{"formula": "CoFeMn₂Ba₂P₄", "sg": "C222", "case": "pressurized to 3 GPa", "xc": "DFT-r2SCAN", "cell length a [Å]": 5.359, "b [Å]": 12.14, "c-axis length [Å]": 5.360, "calculated density [g cm⁻³]": 5.933, "mean NN distance [Å]": 2.407, "shortest Co–X distance (X in the first shell) [Å]": 2.197}
{"formula": "CaC2-type potassium superoxide", "xc": "rev-vdW-DF2", "cell length a [Å]": 3.868, "c-axis length [Å]": 6.658, "measured": "a = 4.033, c = 6.699 Å (diffraction)"}
{"formula": "L12 Au₃Pd", "sg": "Pm3̄m", "xc": "DFT (LDA)", "cell length a [Å]": 3.991}
{"formula": "intermetallic Ti₄FeZn", "sg": "P4/mmm", "xc": "DFT-r2SCAN", "cell length a [Å]": 2.966, "c-axis length [Å]": 10.27, "calculated density [g cm⁻³]": 5.749, "mean NN distance [Å]": 2.660, "average distance from Zn to its 12 nearest neighbors [Å]": 2.831}
{"formula": "Li4GeS4", "sg": "Pnma", "xc": "rev-vdW-DF2", "cell length a [Å]": 14.040, "b [Å]": 7.722, "c-axis length [Å]": 6.154, "measured": "a = 14.034, b = 7.755, c = 6.15 Å (diffraction, on the paper's own axes)"}
{"formula": "CClN", "sg": "Pmmn", "case": "pressurized to 3 GPa", "xc": "HSE06+D3", "cell length a [Å]": 3.539, "b [Å]": 5.224, "c-axis length [Å]": 5.503, "calculated density [g cm⁻³]": 2.007, "mean NN distance [Å]": 1.303, "shortest N–X distance (X in the first shell) [Å]": 1.156, "measured": "CClN (Pmmn): a = 3.977, b = 5.684, c = 5.74 Å (diffraction, on the paper's own axes)"}
{"formula": "C₅As₄", "sg": "R3c", "xc": "r²SCAN+rVV10", "cell length a [Å]": 10.01, "c-axis length [Å]": 13.78, "calculated density [g cm⁻³]": 2.997, "mean NN distance [Å]": 1.566, "shortest As–X distance (X in the first shell) [Å]": 1.669, "longest As–neighbour distance in the first coordination sphere [Å]": 1.670}
{"formula": "GaBNP", "case": "sheet", "xc": "DFT-r2SCAN", "cell length a [Å]": 3.238, "b [Å]": 5.634, "distance between the outermost atomic planes [Å]": 3.273}
{"formula": "herzenbergite (tin monosulfide)", "xc": "vdW-DF3-opt2", "cell length a [Å]": 11.255, "b [Å]": 4.013, "c-axis length [Å]": 4.323, "measured": "a = 11.19, b = 3.98, c = 4.33 Å (295 K, synchrotron powder XRD, on the paper's own axes)"}
{"formula": "tetragonal yttrium dicarbide", "sg": "I4/mmm", "case": "-2% biaxial strain parallel to (001)", "xc": "DFT-r2SCAN", "cell length a [Å]": 3.603, "c-axis length [Å]": 6.198, "calculated density [g cm⁻³]": 4.661, "mean NN distance [Å]": 1.680, "shortest C–X distance (X in the first shell) [Å]": 1.294, "longest C–neighbour distance in the first coordination sphere [Å]": 1.294, "measured": "unstrained YC2 (I4/mmm): a = 3.677, c = 6.188 Å (diffraction), density 4.58 g/cm³ (X-ray density)"}
{"formula": "ytterbium tin germanide (Yb₂SnGe₂)", "sg": "P4/mbm", "case": "Al-for-Ge substitution (Al_Ge), on 1 of 12 sublattice sites", "xc": "DFT-r2SCAN", "cell length a [Å]": 7.338, "c-axis length [Å]": 4.301, "avg. dopant–NN distance [Å]": 2.488, "volume change per atom [%]": 0.110}
{"formula": "MnFe5Ni", "sg": "R3m", "xc": "DFT-PBEsol", "remark": "doubtful", "cell length a [Å]": 2.425, "c-axis length [Å]": 41.91, "calculated density [g cm⁻³]": 9.165, "mean NN distance [Å]": 2.418}